DFT results

PbHg₂ZnSe₄ (Pm) was studied in PET-MAD-S 1.6 (machine-learned potential), where its lowest optical phonon frequency at Γ (imaginary shown as negative) equals 17.08 cm⁻¹.
Within SevenNet-0 (machine-learned potential), TaAuZn₄ (P6/mmm) is found to have a lowest optical phonon frequency at Γ (imaginary shown as negative) of 41.11 cm⁻¹.
Within MACE-MPA-0 (machine-learned potential), LiMgCoPb (F-43m) is found to have a lowest optical phonon frequency at Γ (imaginary shown as negative) of 112.8 cm⁻¹.
Within DFT (PBEsol), ZnBiTe (Pmn21) is found to have a lowest optical phonon frequency at Γ (imaginary shown as negative) of 20.86 cm⁻¹.
Within r2SCAN meta-GGA, Na2LiMoF6 (Fm-3m) is found to have a lowest optical phonon frequency at Γ (imaginary shown as negative) of -136.8 cm⁻¹.
Within DFT (PBEsol), B1 scandium monosulfide (+3.6% uniaxial strain along [110], other dimensions held) is found to have a lowest optical phonon frequency at Γ (imaginary shown as negative) of 287.8 cm⁻¹.
FeNi₄ (Immm) was studied in DFT (PBEsol), where its lowest optical phonon frequency at Γ (imaginary shown as negative) equals 122.7 cm⁻¹.
Within rVV10, Zn4Te3O (P-43m) is found to have a lowest optical phonon frequency at Γ (imaginary shown as negative) of 55.50 cm⁻¹.
Within r2SCAN meta-GGA, TlAgSe (P4/nmm) is found to have a lowest optical phonon frequency at Γ (imaginary shown as negative) of 30.76 cm⁻¹.
BeAl2Te3Se (P1) was studied in r2SCAN meta-GGA, where its lowest optical phonon frequency at Γ (imaginary shown as negative) equals 78.43 cm⁻¹, its mean clamped-ion dielectric constant equals 6.770 and its zero-frequency electronic refractive index (directional average) equals 2.602.
Within rVV10, Sc₂SiGeS₆ (R3) is found to have a lowest optical phonon frequency at Γ (imaginary shown as negative) of 98.97 cm⁻¹.
InBiS₃ (Cmc2₁) was studied in r2SCAN+D3(BJ), where its lowest optical phonon frequency at Γ (imaginary shown as negative) equals 19.68 cm⁻¹.
SrAsH (P2₁/m) (+1.6% biaxial strain in the (010) plane) was studied in HSE06 hybrid DFT, where its lowest optical phonon frequency at Γ (imaginary shown as negative) equals 60.95 cm⁻¹.
Within r2SCAN meta-GGA, stishovite (silicon dioxide) (P4₂/mnm) is found to have a lowest optical phonon frequency at Γ (imaginary shown as negative) of 233.7 cm⁻¹, an average lattice thermal conductivity at 300 K of 88.36 W/(m·K), a κL (⊥ c, 300 K) of 68.95 W/(m·K), a κL,c(300 K) of 127.2 W/(m·K) and a mean κ_lat of the monoisotopic crystal at T = 300 K of 90.42 W/(m·K). Experimentally, it has a thermal conductivity of 80 W/(m K) (single crystal, 295 K, time-domain thermoreflectance).
Within r2SCAN meta-GGA, AuZn₄ (I4/mmm) is found to have a lowest optical phonon frequency at Γ (imaginary shown as negative) of 70.62 cm⁻¹.
Ti₃NbCN₃ (P4mm) was studied in PET-MAD-S 1.6 (machine-learned potential), where its lowest optical phonon frequency at Γ (imaginary shown as negative) equals 129.5 cm⁻¹.
BaTiP2O8 (P-3m1) was studied in SOGGA11, where its lowest optical phonon frequency at Γ (imaginary shown as negative) equals -57.52 cm⁻¹, its mean clamped-ion dielectric constant equals 3.295, its zero-frequency electronic refractive index (directional average) equals 1.815 and its Δn (ne − no) equals -0.137.
Nb₃W₅ (Im3̄m) was studied in r2SCAN meta-GGA, where its lowest optical phonon frequency at Γ (imaginary shown as negative) equals 143.1 cm⁻¹.
Within HSE06 hybrid DFT, KLiCu₂Br₄ (I222) (-0.5% uniaxial strain along [010]) is found to have a lowest optical phonon frequency at Γ (imaginary shown as negative) of 32.49 cm⁻¹.
Rh₂CuAl (I4/mmm) (on the lattice of Pt2CuAl) was studied in HISS, where its lowest optical phonon frequency at Γ (imaginary shown as negative) equals 119.7 cm⁻¹.
CuAl₄InO₈ (R3m) was studied in HSE06 hybrid DFT, where its lowest optical phonon frequency at Γ (imaginary shown as negative) equals 99.14 cm⁻¹.
Within r2SCAN meta-GGA, Rb₂TlInBr₄ (P2/m) is found to have a lowest optical phonon frequency at Γ (imaginary shown as negative) of 16.98 cm⁻¹, a mean clamped-ion dielectric constant of 3.308 and a zero-frequency electronic refractive index (directional average) of 1.819.
Within PET-OMat-S (machine-learned potential), CuNi2VS4 (P-42m) is found to have a lowest optical phonon frequency at Γ (imaginary shown as negative) of 97.77 cm⁻¹.
Within DFT (PBEsol), Ta₂NbRu (P4/mmm) (-1.5% biaxial strain in the (100) plane) is found to have a lowest optical phonon frequency at Γ (imaginary shown as negative) of 125.1 cm⁻¹.
BeZn₃Se₂Te₂ (Pmm2) was studied in SevenNet-l3i5 (machine-learned potential), where its lowest optical phonon frequency at Γ (imaginary shown as negative) equals 42.82 cm⁻¹.
BaIrRhO₆ (P312) (+1% uniaxial strain along [0001], other dimensions held) was studied in r2SCAN meta-GGA, where its lowest optical phonon frequency at Γ (imaginary shown as negative) equals 81.25 cm⁻¹.
ScBiSbInO₆ (R3) (at 6 GPa) was studied in r2SCAN meta-GGA, where its lowest optical phonon frequency at Γ (imaginary shown as negative) equals 95.39 cm⁻¹, its mean clamped-ion dielectric constant equals 5.284, its zero-frequency electronic refractive index (directional average) equals 2.299 and its Δn (ne − no) equals -0.107.
Sr₂CN₂F₂ (P3̄m1) (+1% uniaxial strain along [1-100], other dimensions held) was studied in HISS, where its lowest optical phonon frequency at Γ (imaginary shown as negative) equals 74.28 cm⁻¹.
Within HSE06 hybrid DFT, AuZn2AlTe4 (I-42m) is found to have a lowest optical phonon frequency at Γ (imaginary shown as negative) of 36.68 cm⁻¹.
Zr₃Co₂In₃ (P6̄2m) was studied in DFT (PBEsol), where its lowest optical phonon frequency at Γ (imaginary shown as negative) equals 91.39 cm⁻¹.
Within DFT (PBEsol), RbSrCO₃F (P6̄m2) (+1% biaxial strain in the (10-10) plane) is found to have a lowest optical phonon frequency at Γ (imaginary shown as negative) of 79.30 cm⁻¹, a mean clamped-ion dielectric constant of 2.434 and a zero-frequency electronic refractive index (directional average) of 1.560.
Cs₄TlBr₅ (I4) was studied in DFT (PBEsol), where its lowest optical phonon frequency at Γ (imaginary shown as negative) equals 28.28 cm⁻¹, its mean clamped-ion dielectric constant equals 2.982, its zero-frequency electronic refractive index (directional average) equals 1.727 and its Δn (ne − no) equals -0.006.